- trigonal SnCaTeO6 in P312, No. 149: DFT-PBEsol frequency of the lowest Γ-point optical mode (negative values denote imaginary frequencies) 122.7 cm⁻¹, mean electronic dielectric constant ε_∞ 3.657, isotropic average of the lattice thermal conductivity tensor at 300 K 8.109 W/m·K, lattice thermal conductivity perpendicular to the c axis at 300 K 10.09 W/m·K, lattice thermal conductivity in the c direction at 300 K 4.142 W/m·K, isotopically pure lattice thermal conductivity κ_pure at 300 K, averaged over x, y and z 8.274 W/m·K
- trigonal Al3CuNi in P-3m1, No. 164: DFT-r2SCAN elastic shear modulus 95 GPa, elastic modulus (E) 230 GPa
- KMo2O2Cl7 in C2/c: r²SCAN+U+rVV10 site-resolved magnetic moment (Mo) 0.40 μB, site-resolved magnetic moment (O) -0.09 μB
- monoclinic Pb2MnV2O9H in P21/m, No. 11: r²SCAN+U B/G ratio 2.28, speed of sound (longitudinal) 4.27 km s⁻¹, speed of sound (transverse waves) 2.25 km s⁻¹, average speed of sound 2.51 km s⁻¹, Debye temperature 318 K, minimum lattice thermal conductivity 0.88 W/m·K
- tetragonal InNb3Zr2 in P4/mmm, No. 123: DFT-r2SCAN B_0 127 GPa
- 9R copper: DFT-HSE06 V/N 12.0 A^3/atom [lab value: Cu (Fm-3m): volume = 11.83 Å³/atom (diffraction)]
- crystalline HfAlN2 on amorphous HfO2 with 2 O/nm² between them: DFT-r2SCAN (remark: a learned potential made the glass; this method failed its lab check) effective work function (EWF) 3.444 eV
- rhombohedral barium carbonate in R3m, No. 160: DFT-r2SCAN Raman shift of the strongest line 199 cm⁻¹, strongest Raman peak area as % of total spectral area 51, Raman scattering efficiency of the most intense mode 82 ×10⁻⁹ per cm per sr, total Raman scattering efficiency 160 ×10⁻⁹ per cm per sr, average high-frequency dielectric constant ε_∞ 2.78
- La2Ni4InSi3 in P-4m2: MACE-MPA-0 (machine-learned potential) second-order elastic constant C44 47.51 GPa, Poisson's ratio (Hill) 0.320, longitudinal sound velocity v_l (polycrystalline) 4.733 km s⁻¹, speed of sound (shear waves, polycrystal) 2.436 km s⁻¹, elastic Debye temperature θ_D 313.5 K
- monoclinic Fe2K6O5 in Cm, No. 8: r²SCAN+U slope of E_g versus pressure 75.5 meV/GPa, calculated band gap volume deformation potential -2.61 eV, calculated direct band gap deformation potential ∂E_g,dir/∂ln V -2.61 eV, log-log slope of magnetic moment versus volume 0.06, bulk modulus under hydrostatic loading 34.6 GPa
- triclinic Sn3In4O12 in P1, No. 1: DFT-r2SCAN maximum phonon wavenumber 720 cm⁻¹, frequency of the uppermost LO branch as q → 0 716 cm⁻¹, phonon band center 347 cm⁻¹, Debye characteristic temperature from the first moment of the phonon spectrum 665 K, largest gap in the vibrational density of states (VDOS) 17 cm⁻¹, vibrational energy at 0 K 64.5 meV/atom
- tetragonal Pt2PdRh in P4/mmm, No. 123: DFT-r2SCAN N(E_F) with SOC 1.42 per eV per atom
- ZrSiSe in Pnma, (101) surface: DFT-r2SCAN (remark: on (101), next to Si and Zr) r²SCAN barrier height ΔE‡ for dissociating adsorbed H2 0.07 eV, E_FS(H2 dissociation, adjacent fragments, r²SCAN) -0.21 eV, r²SCAN transition state energy for dissociative chemisorption of H2 -0.11 eV
- tetragonal Ni9MoTi2 in P4/mmm, No. 123: DFT-r2SCAN Drude plasma frequency 2.31 eV, root-mean-square Fermi velocity 1.93 ×10⁵ m/s, ρ_0λ product 22.6 ×10⁻¹⁶ Ω m², plasma frequency along the direction where it is lowest 1.37 eV, maximum Drude plasma frequency 2.65 eV, ρλ along the most favorable axis 17.6 ×10⁻¹⁶ Ω m²
- BeZn2Se2Te in P3m1: DFT-PBEsol V/N 22.3 A^3/atom
- hexagonal Zr(10-10)/γ′-Cu3Al(100), fit 3: r²SCAN+rVV10 ideal work of separation (W_sep) 3.50 J m-2, shortest nearest-neighbor distance across the interface 2.57 Å, contact potential difference Φ(Zr) − Φ(Cu3Al) -1.04 eV
- tetragonal YLiOS in P4/nmm, No. 129: PET-MAD-S 1.6+D3(BJ) (machine-learned potential) B_0 73 GPa
- ZnTc2O8 in P-3m1: r²SCAN with spin–orbit coupling spin-orbit-induced spin splitting in the valence band 0.00 meV, k-linear spin-splitting coefficient of the valence band 0.00 eV Å, spin splitting Δ_CB 0.00 meV, linear spin-splitting coefficient of the conduction band 0.00 eV Å
- β′-NbRu(101) deposited on orthorhombic BeSiN2(010): r²SCAN+rVV10 with HSE06 band edges (remark: this method failed a lab check: a barrier's change between two metals on one substrate) φ_Bn 3.41 eV, φ_Bp 3.09 eV
- tetragonal ZnRh6Fe in P4/mmm, No. 123: DFT-r2SCAN log-log slope of magnetic moment versus volume 1.02, bulk modulus under hydrostatic loading 236 GPa
- sulvanite Cu3NbS4 in P-43m: r²SCAN+rVV10 V/N 20.1 A^3/atom [lab value: volume = 20.80 Å³/atom (294 K, diffraction)]
- C4H12CaO10 in P-1, O vacancy, site 2i at 0.3 0.14 0.4, in equilibrium with the phases into which the crystal would decompose: r²SCAN+rVV10 with HSE06 band edges E_form at the VBM (q = 0) 1.53 eV
- ScTe4, slab cut parallel to the (100) plane, film thickness ~13 Å: DFT-PBEsol VBM depth below vacuum 5.05 eV
- monoclinic VSe4 in C2/c, No. 15, at a temperature of 600 K: r²SCAN+rVV10 cubic anharmonic force as a percentage of the harmonic force at classical thermal displacements 27, percent 4-phonon contribution to τ⁻¹ of heat-carrying phonons 15, percentage of κ_lat carried by phonon coherences 11
- C8H24N2O4S in P42/nmc: r²SCAN+rVV10 slope of E_g versus pressure 148 meV/GPa, calculated band gap volume deformation potential -2.92 eV, calculated direct band gap deformation potential ∂E_g,dir/∂ln V -2.92 eV, bulk modulus under hydrostatic loading 19.7 GPa
- tetragonal Cu2PtPd in P4/mmm, No. 123: DFT-r2SCAN Drude plasma frequency 6.58 eV, root-mean-square Fermi velocity 5.78 ×10⁵ m/s, ρ_0λ product 7.88 ×10⁻¹⁶ Ω m², plasma frequency along the direction where it is lowest 6.55 eV, maximum Drude plasma frequency 6.59 eV, ρλ along the most favorable axis 7.51 ×10⁻¹⁶ Ω m²
- (011)-oriented orthorhombic ZrCu2F8 surface in I222, No. 23, terminated by F over CuF, from the bulk band edges: DFT-r2SCAN surface electron affinity 7.51 eV
- trigonal BaRb2O2 in P-3m1, No. 164: r²SCAN+rVV10 V/N 24.2 A^3/atom
- TaNbPt2 in C2/m, +1.6% biaxial strain in the (001) plane: PET-MAD-S 1.6 (machine-learned potential) frequency of the lowest Γ-point optical mode (negative values denote imaginary frequencies) 71.39 cm⁻¹
- monoclinic Sn2BaO3 in C2/c, No. 15, sheared by +0.75% between the [001] and [010] axes: DFT-r2SCAN frequency of the lowest Γ-point optical mode (negative values denote imaginary frequencies) 33.90 cm⁻¹, mean electronic dielectric constant ε_∞ 5.400, static refractive index n(0) averaged over directions 2.324
- monoclinic Ni2SrO4 in P21/m, No. 11, at a temperature of 300 K: r²SCAN+U phonon frequency below which 50% of the heat is carried for a grain size of 100 nm 101 cm⁻¹, phonon frequency below which 90% of the heat is carried for a grain size of 100 nm 278 cm⁻¹
- trigonal Al3PtNi2 in P3m1, No. 156, -1% isotropic strain within the (10-10) plane: PET-MAD-S 1.6 (machine-learned potential) V/N 13.3 A^3/atom